Computed values

As measured, SrMnO3 (C2221) has an ordered moment of 2.27 μB (4-layer polytype, for Mn, neutron powder diffraction).
Q: What does r2SCAN+U give for SrMnO3 in C2221?
A: The maximum local moment m_max is 2.51 Bohr magnetons, the saturation magnetization is 0.00 T and the energetic preference for ferromagnetism over the lowest-lying alternative ordering is -59 meV per magnetic atom.

Q: What does r2SCAN meta-GGA give for IrNiMnScY in Pnma?
A: The maximum local moment m_max is 3.66 Bohr magnetons, the saturation magnetization is 0.00 T, the magnitude of the spin polarization at the Fermi level is 0.00 % and the energetic preference for ferromagnetism over the lowest-lying alternative ordering is -73 meV per magnetic atom.

Task: estimate the r2SCANh result for MgNiO2 in P4/mmm.
Answer: maximum local moment m_max 1.64 Bohr magnetons, saturation magnetization 0.00 T and energetic preference for ferromagnetism over the lowest-lying alternative ordering -143 meV per magnetic atom

Task: estimate the r2SCAN meta-GGA result for Zr4AlN2 in P63/mmc (remark: the magnetic order is undecided).
Answer: maximum local moment m_max 0.11 Bohr magnetons, saturation magnetization 0.06 T, magnitude of the spin polarization at the Fermi level 2 % and energetic preference for ferromagnetism over the lowest-lying alternative ordering 3 meV per magnetic atom

Q: What does r2SCAN+U give for V2Sc4Fe8SrO24 in P-3m1?
A: The maximum local moment m_max is 3.85 Bohr magnetons, the saturation magnetization is 0.00 T and the energetic preference for ferromagnetism over the lowest-lying alternative ordering is -196 meV per magnetic atom.

Task: estimate the r2SCAN+rVV10 result for Pr2PtGeRu2O12 in P312 (remark: 4f moments left out).
Answer: maximum local moment m_max 1.57 Bohr magnetons, saturation magnetization 0.00 T and energetic preference for ferromagnetism over the lowest-lying alternative ordering -15 meV per magnetic atom

Task: estimate the r2SCAN meta-GGA result for GdPt2Zn3 in P6/mmm (remark: the magnetic order is undecided).
Answer: maximum local moment m_max 7.15 Bohr magnetons, saturation magnetization 0.85 T, magnitude of the spin polarization at the Fermi level 2 % and energetic preference for ferromagnetism over the lowest-lying alternative ordering 4 meV per magnetic atom

Task: estimate the r2SCAN+U result for VMnBiO5 in P21/c (remark: the magnetic order is undecided).
Answer: maximum local moment m_max 4.14 Bohr magnetons, saturation magnetization 0.50 T and energetic preference for ferromagnetism over the lowest-lying alternative ordering -1 meV per magnetic atom